First-principles data

r2SCAN predicts that YFe3 (R-3m) has a magnetisation of 1.20 T and a spin polarisation at Fermi level of -47 %. As measured, YFe3 (R-3m) has a saturation moment per atom of 1.25 μB.
r2SCAN+rVV10 predicts that the cesium gallium neptunium bromide Cs₂GaNpBr₆ (C2/m) has a magnetisation of 0.12 T.
r2SCAN gives ZrTiCo₂ intermetallic (P4/mmm) a magnetisation of 0.38 T and a spin polarisation at Fermi level of 59 %.
r2SCAN gives TiTa₃ intermetallic (Fm-3m) a magnetisation of 0.19 T and a spin polarisation at Fermi level of 3 %.
r2SCAN+U+rVV10 predicts that Rb2Mn3Br8 (R-3m) has a magnetisation of 0.41 T.
r2SCAN gives CrAu₈Zn₂ intermetallic (C2/m) a magnetisation of 0.26 T and a spin polarisation at Fermi level of 23 %.
r2SCAN predicts that the lead aluminum osmium oxide Pb₂AlOsO₆ (Fm-3m) has a magnetisation of 0.00 T.
r2SCAN gives the uranium iron phosphide U₂Fe₁₂P₇ (P-6) a magnetisation of 0.15 T and a spin polarisation at Fermi level of 70 %.
r2SCAN predicts that HfNi6Al6 (Immm) has a magnetisation of 0.053 T and a spin polarisation at Fermi level of 26 %.
r2SCAN predicts that Sr3Zn4Ga2 (C2/m) has a magnetisation of 0.032 T and a spin polarisation at Fermi level of -2 %.
r2SCAN+U gives the thallium tungsten fluoride Tl₃WF₆ (C2/m) a magnetisation of 0.18 T.
r2SCAN predicts that Ti₂FeAl intermetallic (P4/mmm) has a magnetisation of 0.077 T and a spin polarisation at Fermi level of -19 %.
r2SCAN+rVV10 predicts that the cesium calcium uranium sulfide Cs₃Ca₂US₆ (C2/m) has a magnetisation of 0.033 T.
r2SCAN predicts that Na4CePu3S8 (R-3m) has a magnetisation of 0.48 T.
r2SCAN predicts that Y2CoNi3As4 (P-4m2) has a magnetisation of 0.11 T and a spin polarisation at Fermi level of 35 %.
r2SCAN+U gives SrCuMgF6 (C2/c) a magnetisation of 0.094 T.
r2SCAN gives FeNi₅Pt₆ intermetallic (Cmmm) a magnetisation of 0.75 T and a spin polarisation at Fermi level of -61 %.
r2SCAN predicts that Fe₂PdAu intermetallic (P4/mmm) has a magnetisation of 1.35 T and a spin polarisation at Fermi level of -66 %.
r2SCAN gives Co2TiSn (P63/mmc) a magnetisation of 0.40 T and a spin polarisation at Fermi level of 98 %. In the lab, Co2TiSn (L2_1 Heusler, Fm-3m) shows a saturation moment per atom of 0.4925 μB (5 K, SQUID magnetometry).
r2SCAN predicts that the vanadium chromium germanide VCrGe (Pnma) has a magnetisation of 0.28 T and a spin polarisation at Fermi level of -21 %.
r2SCAN gives the barium scandium tantalum oxide Ba₃Sc₂TaO₉ (P-3m1) a magnetisation of 0.055 T and a spin polarisation at Fermi level of -98 %.
r2SCAN gives Cr₂NiRh₉ intermetallic (P4/mmm) a magnetisation of 0.12 T and a spin polarisation at Fermi level of 29 %.
r2SCAN gives Fe₆Co intermetallic (C2/m) a magnetisation of 2.54 T and a spin polarisation at Fermi level of -54 %.
r2SCAN+U+rVV10 predicts that Cu5RhBr12 (C2/m) has a magnetisation of 0.11 T and a spin polarisation at Fermi level of -100 %.
r2SCAN+U+rVV10 gives CsNaV2Br8 (R-3) a magnetisation of 0.12 T.
r2SCAN gives CuMnSe2 (P-42m) a magnetisation of 0.52 T and a spin polarisation at Fermi level of 100 %.
r2SCAN+U predicts that the gallium vanadium oxide GaVO₃ (P6₃/mmc) has a magnetisation of 0.45 T.
r2SCAN+U+rVV10 predicts that C₁₂H₂₄Cl₂N₄NiO₁₈Sr₂ (P-1) has a magnetisation of 0.037 T.
r2SCAN gives La₅Ni₂In₄ intermetallic (Pbam) a magnetisation of 0.014 T and a spin polarisation at Fermi level of 7 %.
r2SCAN predicts that Y₃MnNi₈ intermetallic (R3m) has a magnetisation of 0.37 T and a spin polarisation at Fermi level of -47 %.
r2SCAN gives FePtCu2 (I-4m2) a magnetisation of 0.83 T and a spin polarisation at Fermi level of -52 %.
r2SCAN gives MnNiCuIn (F-43m) a magnetisation of 0.88 T and a spin polarisation at Fermi level of -21 %.